Computed values

SrH<sub>2</sub>(001) (Pnma)/BaTiO<sub>3</sub>(100) (Amm2) stack by r²SCAN+rVV10 → work per unit area to separate the interface into two free surfaces 1.64 J/m2, shortest distance across the interface 1.77 Å, interface dipole (ID) 0.08 eV
Y2Ga7 (space group P-3m1) by r2SCAN meta-GGA → shear modulus 32 GPa, Young's modulus 85 GPa
CGeSi (space group No. 12) by HSE12+SOC → computed bandgap 0.00 eV
LiCd<sub>2</sub>GaS<sub>4</sub> (space group No. 121), neutral missing gallium atom, 32-atom supercell, referenced to the pure elements by DFT-LDA (remark: doubtful: it includes the strain energy of another functional's geometry) → formation enthalpy 6.51 eV
MnCo<sub>3</sub>Te<sub>2</sub>Se<sub>2</sub> (space group No. 35) by PBEsol+DMFT → largest long-lived d-shell local moment in the paramagnetic state 2.428 μ_B, largest unscreened (instantaneous) d-shell local moment 3.063 μ_B
P21/m ZrTe3(001) on P-3m1 Ta2C(01-11) by r²SCAN+rVV10 → work per unit area to separate the interface into two free surfaces 1.48 J/m2, shortest distance across the interface 2.81 Å, ΔΦ (ZrTe<sub>3</sub> relative to Ta<sub>2</sub>C) 0.39 eV
Pt<sub>4</sub>S (space group No. 114), 10 GPa by HSE06 hybrid DFT → density of states within about 0.2 eV of the Fermi energy 0.248 states/eV per atom
SrP<sub>3</sub>(110) slab (space group No. 12), top layer Sr, then P, from the bulk band edges by HSE06 hybrid DFT → E<sub>vac</sub> − E<sub>VBM</sub> 3.84 eV
sanmartinite (ZnWO<sub>4</sub>), interstitial zinc, defect formation energy minimized over growth conditions by r²SCAN with HSE06 band edges (remark: further charges may be stable) → formation energy at the VBM for charge state +2 -4.49 eV, formation energy at the VBM for charge state +1 -0.92 eV, formation energy at the VBM for charge state 0 3.22 eV
Ba<sub>4</sub>Ni<sub>3</sub>C<sub>5</sub> (space group No. 12) by r2SCAN meta-GGA → stiffness coefficient c<sub>46</sub> -1.9 GPa
Y<sub>3</sub>In (space group No. 221) by r2SCAN meta-GGA → saturation magnetization 0.18 T, electron spin polarisation at ε<sub>F</sub> 56 %
ZrSnSi (space group P4/nmm) by r2SCAN meta-GGA → cell volume per atom 20.6 Å^3/atom
Ba<sub>3</sub>CdTa<sub>2</sub>O<sub>9</sub> (space group No. 164), missing barium atom, crystallographic site 2d, x/a = 1/3, y/b = 2/3, z/c = 0.34 by r²SCAN with HSE06 band edges (remark: further charges may be stable) → number of unpaired electrons per defect of charge +2 0.00, number of unpaired electrons per defect of charge -1 1, number of unpaired electrons per defect of charge -2 0.00
OsO<sub>3</sub>F<sub>2</sub> (space group No. 14) by r²SCAN+rVV10 → VB1–VB2 splitting 0.00 eV
Ti<sub>3</sub>Sn (space group No. 221) by r2SCAN meta-GGA → Ti 3d projected DOS at the Fermi level (states/eV per Ti atom) 1.00, Sn 5s projected DOS at the Fermi level (states/eV per Sn atom) 0.004, Sn 5p projected DOS at the Fermi level (states/eV per Sn atom) 0.075
Y<sub>3</sub>AsS<sub>2</sub> (space group No. 71) by r2SCAN meta-GGA → sulfur 3p band centre (filled states only, Fermi level at zero) -5.44 eV
Na2CdSiO4 (space group Pc) by r2SCAN meta-GGA → computed bandgap 3.02 eV
HfZrIr<sub>2</sub>As<sub>2</sub> (space group No. 6) by r2SCAN meta-GGA → E above hull 0.0 meV atom⁻¹, cohesive energy 6.37 eV atom⁻¹, ρ<sub>calc</sub> 11.7 g/cm3, energy of formation including the spin-orbit interaction -1.023 eV atom⁻¹
YMg<sub>2</sub>CBi (space group No. 123) by r2SCAN meta-GGA → mean net atomic charge of Y from Bader analysis 1.73 e, mean net atomic charge of Mg from Bader analysis 1.60 e, mean net atomic charge of C from Bader analysis -2.86 e, mean net atomic charge of Bi from Bader analysis -2.07 e
Cs<sub>3</sub>YTa<sub>2</sub>O<sub>8</sub> (space group No. 164) by r2SCAN meta-GGA → formation energy per atom -2.90 eV atom⁻¹
Sc<sub>4</sub>Ru<sub>5</sub>Al (space group No. 123) by r2SCAN meta-GGA → D(E<sub>F</sub>) 0.82 per eV per atom
CdPbCl<sub>6</sub> (space group No. 148) by GGA-PBEsol → formation energy per atom -0.82 eV atom⁻¹
K2CdSnS4 (space group C2), +0.8% uniaxial strain along [010] by GGA-PBEsol → E<sub>strained</sub> − E<sub>unstrained</sub> 0.045 meV atom⁻¹, applied uniaxial stress (σ > 0 for tension) 0.065 GPa
MgCr<sub>3</sub>Pd<sub>12</sub> (space group No. 123) by r2SCAN meta-GGA → Cr 3d projected DOS at the Fermi level (states/eV per Cr atom) 1.58, Pd 4d projected DOS at the Fermi level (states/eV per Pd atom) 1.10
trigonal CaMgNiF6 (space group P-31c, #163) by r²SCAN+U → cell volume per atom 12.6 Å^3/atom
Ni<sub>5</sub>Ga<sub>3</sub>/ZnTe(001) by r²SCAN with HSE06 band edges (remark: this method failed its lab check) → electron barrier height 1.20 eV, hole barrier height 0.76 eV
LaSbTe (space group No. 62) by r²SCAN+rVV10 → mean Bader atomic volume of lanthanum 22.6 Å^3, mean Bader atomic volume of antimony 32.3 Å^3, mean Bader atomic volume of tellurium 38.9 Å^3
cinnabar-type HgO, (10-10) plane strained biaxially by -1.5% by HSE06+D3 → cell volume per atom 16.9 Å^3/atom [experiment: unstrained HgO (Imm2): volume = 16.13 Å³/atom (diffraction)]
HfGeSi<sub>2</sub>O<sub>8</sub>(100) slab (space group No. 35), slab thickness = 9.2 Å by HISS → CBM depth below vacuum 5.01 eV
Nb<sub>2</sub>B<sub>3</sub> (space group No. 15), titanium at the niobium position (12-fold site), 1 out of 20 by GGA-PBEsol → density of states within about 0.4 eV of the Fermi energy 0.280 states/eV per atom
Sc2W2C3 (space group C2/m) by r2SCAN meta-GGA → ratio of absorption cross-section to particle volume for a small sphere suspended in water at wavelengths of 400 to 700 nm 14 μm²/μm³, ratio of absorption cross-section to particle volume for a small sphere suspended in water at wavelengths of 700 to 1350 nm 6.1 μm²/μm³
Ni<sub>1.5</sub>Nb<sub>1.5</sub>P (space group No. 82), randomly mixed alloy by r2SCAN meta-GGA (remark: The cell didn't keep the structure that is given, since its atoms moved up to 1.6 Å from their sites, so its values are those of a distorted form) → formation energy per atom -0.51 eV atom⁻¹